USe2Cl2 in C2/m, no. 12 was studied in HSE, where its calculated Eg^dir equals 2.09 eV.
ZnSnSbP in Cc, no. 9 was studied in GW (G0W0@r2SCAN), where its calculated Eg^dir equals 0.89 eV, its Z_VBM equals 0.76, its quasiparticle weight at the conduction band minimum equals 0.77, its calculated electronic band gap Eg with SOC included equals 0.83 eV and its calculated direct gap Eg,dir with spin-orbit coupling included equals 0.83 eV.
GdTm(PO4)2 in I-4m2, no. 119 was studied in HSE (remark: 4f levels left out), where its calculated Eg^dir equals 7.91 eV.
Within HSE, Sr2GeSe2S2 in Ama2, no. 40 is found to have a calculated Eg^dir of 3.21 eV and a calculated electronic band gap Eg with SOC included of 3.15 eV.
Within RPBE, columbite calcium metaniobate is found to have a calculated Eg^dir of 3.76 eV.
Within HSE, Dy(OH)2Cl in P21/m, no. 11 (remark: 4f levels left out) is found to have a calculated Eg^dir of 6.26 eV.
Within r2SCAN+rVV10, C3H9BF3P in P21/m, no. 11 is found to have a calculated Eg^dir of 7.12 eV.
Within r2SCAN+rVV10, KCuThS3 in Cmcm is found to have a calculated Eg^dir of 2.24 eV. As measured, it has a band gap of 2.95 eV (optical measurement).